Simulation summary

Q: What does HSE give for Ca$_8$N$_4$S (F-43m)?
A: The calculated band gap E$_g$ is 1.3 eV.

Task: estimate the DFT-LDA result for Ru$_3$As$_2$ (P-3m1).
Answer: calculated band gap E$_g$ 0.0 eV

Task: estimate the HSE result for Ga4SnSe7 (Pc).
Answer: calculated band gap E$_g$ 2.6 eV
As measured, Ga4SnSe7 (Pc) has a band gap of 2.55 eV (monoclinic, single crystal).

Task: estimate the HSE result for KCuTe3 (P21/m).
Answer: calculated band gap E$_g$ 0.0 eV

Q: What does r²SCAN give for WTaC$_2$ (P6$_3$/mmc)?
A: The calculated band gap E$_g$ is 0.0 eV.

Task: estimate the DSH result for TiSnO$_3$ (P2$_1$/m) ((010) in-plane biaxial strain of +2.4%, no out-of-plane cell relaxation).
Answer: calculated band gap E$_g$ 3.9 eV
As measured, unstrained TiSnO3 (R-3) has a band gap of 1.82 eV (powder, diffuse reflectance).

Task: estimate the r²SCAN result for TaZrB$_4$ (P6/mmm).
Answer: calculated band gap E$_g$ 0.0 eV

Task: estimate the HSE result for Li2PbSnSeS3 (Cm).
Answer: calculated band gap E$_g$ 2.7 eV

Q: What does BLYP give for alpha-SnO (P4/nmm) (remark: it relaxed far from the starting structure)?
A: The calculated band gap E$_g$ is 2.9 eV.
Measurements on it find a band gap of 0.7 eV (indirect, approximate).

Q: What does HSE give for InZnAsTe (R3m)?
A: The calculated band gap E$_g$ is 0.9 eV.

Task: estimate the rMS-RPBEl result for RhPd$_3$La$_4$ (P-1) (under biaxial strain of +2% in the (001) plane).
Answer: calculated band gap E$_g$ 0.0 eV

Q: What does HSE give for Zn$_8$Mg$_{63}$GeN$_{48}$ (P3)?
A: The calculated band gap E$_g$ is 0.9 eV.